First-principles data

## C7H15NO10Zn (P-1)
r²SCAN+rVV10 results
formation energy relative to the convex hull: 84 meV per atom
cohesive energy (E_coh): 4.49 eV per atom
crystal density: 1.98 g/cc

## CoPS3 (C2/m)
LDA results
lattice parameter a: 5.719 angstrom
cell length b: 9.857 angstrom
length of lattice vector c: 6.110 angstrom
β: 107.73 degrees
experiment: a = 5.899, b = 10.214, c = 6.666 Å (298 K, synchrotron powder XRD, on the paper's own axes)

## La3Ni (Pnma)
r²SCAN results
phonon contribution to the Helmholtz free energy (T = 50 K): 11 meV per atom
phonon contribution to the Helmholtz free energy (T = 100 K): 1 meV per atom
phonon contribution to the Helmholtz free energy (T = 200 K): -36 meV per atom
phonon contribution to the Helmholtz free energy (T = 298 K): -86 meV per atom
phonon contribution to the Helmholtz free energy (T = 600 K): -282 meV per atom
phonon contribution to the Helmholtz free energy (T = 1000 K): -602 meV per atom

## CaBi2Cu2O4Se2 (I4/mmm)
r²SCAN+rVV10 results
heat of formation: -1.3 eV per atom

## BaGa2SnS6 (C2/c)
r²SCAN+rVV10 results
electron effective mass for density of states calculations: 0.30 m₀
conduction-band effective DOS at room temperature: 4.2e+18 cm^-3
energy separation to the next conduction band: 1.04 eV
effective mass of holes: 1.4 m₀
hole density-of-states effective mass: 1.9 m₀
300 K effective density of valence-band states NV: 6.7e+19 cm^-3

## V3MoMn2 (P4/mmm)
r²SCAN results
average imaginary part of the interband relative permittivity (800–2500 nm): 45

## LaBO3(101) (Pnma), 2 O termination above La, from the bulk band edges
HSE results
surface ionization potential (IP): 6.6 eV

## ordered Mg0.5Zn0.5Te (P-4m2), electrons
HSE06+SOC results
max. power factor/τ (T = 300 K): 3.7 ×10¹⁰ W/(m K² s)
max. power factor/τ (T = 600 K): 14 ×10¹⁰ W/(m K² s)
max. power factor/τ (T = 900 K): 34 ×10¹⁰ W/(m K² s)